First-principles data

Cu₂CdGeS₄ (space group Ama2) / GGA-PBEsol / formation energy from the elements: -0.35 eV per atom
ZrMn₆GaSn₅ (space group P6̄m2) / r²SCAN / absolute local spin moment on Mn including SOC: 3.51 μB
VSe₂ (space group Fmm2) / r2SCAN+rVV10 shifted to the HSE06 gap / calculated onset energy in excess of the band gap E_g: 0.20 eV / direct optical absorption onset E_onset at 10 μm⁻¹: 1.45 eV / 589 nm absorption coefficient due to k-conserving transitions: 35 per μm / ideal PCE at 0.5 μm absorber thickness (direct transitions only): 19.9 %
KAgYCl₆ (space group C2) / r2SCAN+rVV10 shifted to the HSE06 gap / calculated onset energy in excess of the band gap E_g: 0.11 eV / direct optical absorption onset E_onset at 10 μm⁻¹: 2.53 eV / 589 nm absorption coefficient due to k-conserving transitions: 0.83 per μm / ideal PCE at 0.5 μm absorber thickness (direct transitions only): 16.3 %
Cu₃TeS₃Cl (space group R3m) / r²SCAN / NN Cu–S separation: 2.28 Å / NN Te–S separation: 2.42 Å / NN Cu–Cl separation: 2.45 Å
WFe₂Ni (space group I4/mmm) / OFR2 / cell volume per atom: 11.7 Å3/atom
WMoRh2 (space group Pmm2) / r²SCAN (remark: metallic, and in good metals electrons carry most of the heat) / electronic thermal conductivity κ_e at 300 K estimated using the Wiedemann-Franz law: 56 W/mK / bulk-to-shear modulus ratio: 2.05 / longitudinal acoustic velocity: 5.98 km/s / transverse wave speed c_T: 3.25 km/s / average sound velocity: 3.62 km/s / Debye temperature θ_D: 442 K / κ_min: 1.2 W/mK
ThTe2Cl2 (space group C2/m) / r2SCAN+rVV10 / real part of the relative permittivity at 633 nm: 1.1 / absorptive part ε_2 of the complex permittivity for 633 nm light: 3.4
Zr₂InC MAX phase (space group P6₃/mmc) / r²SCAN / calculated energy gap: 0.00 eV
BeZrN2 (space group P3m1) / r2SCANh / calculated energy gap: 2.98 eV
NdIrH₆ (space group R3̄m) / r²SCAN (remark: 4f levels left out) / energy above the convex hull: 0.0 meV/atom / density: 7.91 g cm⁻³ / formation energy with SOC: -0.550 eV per atom
Y5Sc5Sn6 (space group Amm2) / r²SCAN / paramagnetic Curie–Weiss temperature: 36 K
bismuth/cadmium selenide (0001) Schottky junction / r2SCAN with HSE06 band edges (remark: this method failed a lab check: a barrier's change between two contacts on one III–V crystal; this method failed a lab check: a barrier's change between two nitrides or other such compounds on Si or Ge) / electron Schottky barrier: 0.11 eV / hole Schottky barrier: 1.30 eV
Sc4IrCu2Al (space group R-3m) / r²SCAN / NN Sc–Ir separation: 2.70 Å / NN Sc–Cu separation: 2.73 Å / NN Sc–Al separation: 2.88 Å
MgAuIn (space group F-43m) / r²SCAN / K_0: 74 GPa
alluaudite NaFe₃(PO₄)₃ / r2SCAN+U / cell volume per atom: 11.2 Å3/atom; vs lab value: volume = 11.54 Å³/atom (diffraction)
CoFe₅ (space group Amm2), uniaxial [100] strain of +1.6% / GGA-PBEsol (remark: doubtful) / maximum distance from Co to its first-shell neighbors: 2.450 Å / average lateral strain: -0.222 %
Y₃RhIr₂ZnIn₂ (space group Amm2) / r²SCAN / main component V_zz of the EFG tensor at In: -3.24 ×10²¹ V/m² / EFG asymmetry parameter η at the In site: 0.04 / magnitude of e²qQ/h at the In site: 60.4 MHz / highest-frequency In NQR line: 10.1 MHz
chalcopyrite ZnGeSb₂ (1 1 0) surface (space group I4̄2d) / r2SCAN+rVV10 / surface energy σ: 0.71 J m⁻²
Ni₃Se₈ (space group R3̄) / r²SCAN / Ni 3d projected DOS at the Fermi level (states/eV per Ni atom): 0.38 / Se 4p projected DOS at the Fermi level (states/eV per Se atom): 0.36
ZnC₄N₂S₄O₈F₁₂ (1 0 0) surface (space group P2₁/c), outermost layer F, subsurface F, from the bulk band edges / r2SCAN+rVV10 / surface electron affinity: 2.10 eV
C₅H₃Br₂Cl₂HgN (space group P2₁/c) / r2SCAN+rVV10 / energy above the convex hull: 223 meV/atom / E_coh: 4.21 eV per atom / density: 3.55 g cm⁻³ / formation energy with SOC: -0.160 eV per atom
In₄SiO₈ (space group C2/m), at p = 12 GPa / r²SCAN / lattice constant a: 12.58 Å / lattice parameter b: 3.101 Å / lattice constant c: 9.701 Å / density: 6.738 g cm⁻³ / mean nearest-neighbour (NN) spacing: 1.935 Å / shortest Si nearest-neighbour distance: 1.682 Å
Y₅Sc₄Rh₄ (space group I4/m) / r²SCAN / interband imaginary permittivity ε″ at 0.5 eV: 69 / interband imaginary permittivity ε″ at 0.75 eV: 44 / interband imaginary permittivity ε″ at 1 eV: 32 / interband imaginary permittivity ε″ at 1.25 eV: 29 / interband imaginary permittivity ε″ at 1.5 eV: 22 / interband imaginary permittivity ε″ at 2 eV: 15